Sc2GaAlN4 [R3m] by TPSS → formation energy -1.3 eV per atom
Au2S [Pn-3m], at 4 GPa by PBE+D4 → hole mass (harmonic mean over directions) 0.368 m_e
scheelite-type BaWO4, temperature: 300 by Boltzmann equation in PET-MAD, on a structure that the potential relaxed and DFT didn't → share of the lattice thermal conductivity that is tunnelling between modes at 300 K by the Boltzmann equation in a learned potential 8 %, share of the heat-carrying phonons' scattering that is by four-phonon collisions at 300 K by the Boltzmann equation in a learned potential 11 %, free path beyond which half of the heat is carried at 300 K by the Boltzmann equation in a learned potential 17.1 nm
Sn2OF5 [C2/m] by r2SCAN+rVV10 → volume 14 Å³ per atom [expt.: volume 14.19 Å³/atom (293 K, diffraction)]
LiBiPd2O4 [P4/nmm] by DFT (r2SCAN) → volume 13 Å³ per atom [expt.: volume 13.00 Å³/atom (diffraction)]
rock salt HfN, compare: structure by DFT (PBEsol) → volume in PBEsol 11.40 Å³ per atom, formation energy in PBEsol -1.875 eV per atom [expt.: volume 11.53 Å³/atom (diffraction), formation enthalpy -88.2 kcal/mol, or -1.91 eV/atom (B1, 298 K)]
Ni5In2Si6O20 [P-1] by r2SCAN+U (remark: the magnetic order is undecided) → magnetisation 0.07 T, lead of parallel spins over the best other order -0.5 meV per magnetic atom
Sc4CI5 [C2/m] by r2SCAN+rVV10 → net magnetic moment 0.0 μB per atom
low-temperature covellite (CuS) by r2SCAN+rVV10, from the optical spectrum → plasma energy of the free electrons 3.46 eV [expt.: CuS (P63/mmc): plasma energy 4.02 eV (nanostructure, Drude fit)]
Fe2SeS3 [Pmn21] by r2SCAN+rVV10 → density 5.64 g/cm³, energy above competing phases 21 meV/atom, cohesive energy 4.12 eV/atom
Mg2InN [P63/mmc] by DFT (r2SCAN) → resistivity at 300 K 42 μΩ cm
ZnTe by DFT (PBEsol) → calculated widest gap near the Fermi level 1.272 eV, calculated gap between filled and empty levels 1.272 eV [expt.: band gap 2.3 eV (zincblende)]
NiFeO3 [R-3] by r2SCAN+U → volume 10 Å³ per atom
CuAl2Cr3Se8 [R3m] by DFT (r2SCAN) → density 5.20 g/cm³, energy above competing phases 7 meV/atom, cohesive energy 3.84 eV/atom
LaIrSiH [P4/nmm] by DFT (r2SCAN) → density 8.85 g/cm³, energy above competing phases -20 meV/atom, cohesive energy 5.51 eV/atom, states at Fermi level 0.39 per eV per atom
HfSiTe4 [Cmc21] by r2SCAN+rVV10 with independent particles and r2SCAN+rVV10's gap → electronic permittivity by independent particles 14.00, spread of the onset of absorption between polarisations 0.15 eV
CsBeF3 [Ama2] by r2SCAN0 → calculated least direct gap 10.05 eV, density 3.49 g/cm³, energy above competing phases 1 meV/atom
Zn2SiO4 [Fd-3m] by DFT (PBEsol) → lowest optical phonon at the zone centre (negative if imaginary) 94.61 cm⁻¹, mean lattice thermal conductivity at 300 K 8.646 W/(m K), mean lattice thermal conductivity at 300 K with a single isotope of each element 8.828 W/(m K)
YScIr [Pnma] by DFT (r2SCAN) → volume 22 Å³ per atom
HfAu2Zn [P4/mmm] by DFT (r2SCAN) → volume 17 Å³ per atom
Ca2ZnN2 [I4/mmm], ε_biax = +0.8% in the (001) plane by GLLB-SC (remark: doubtful) → mean electron effective mass 1.42 electron masses
Ba2PtAu [Amm2] by DFT (r2SCAN) → formation energy -0.8 eV per atom
K2Na(BF4)F2 [I-4m2] by DFT (r2SCAN) → net magnetic moment 0.0 μB per atom
Ni2GeO4 [Fd-3m] by DFT (PBE) → density 5.87 g/cm³, energy above competing phases 81 meV/atom, cohesive energy 4.76 eV/atom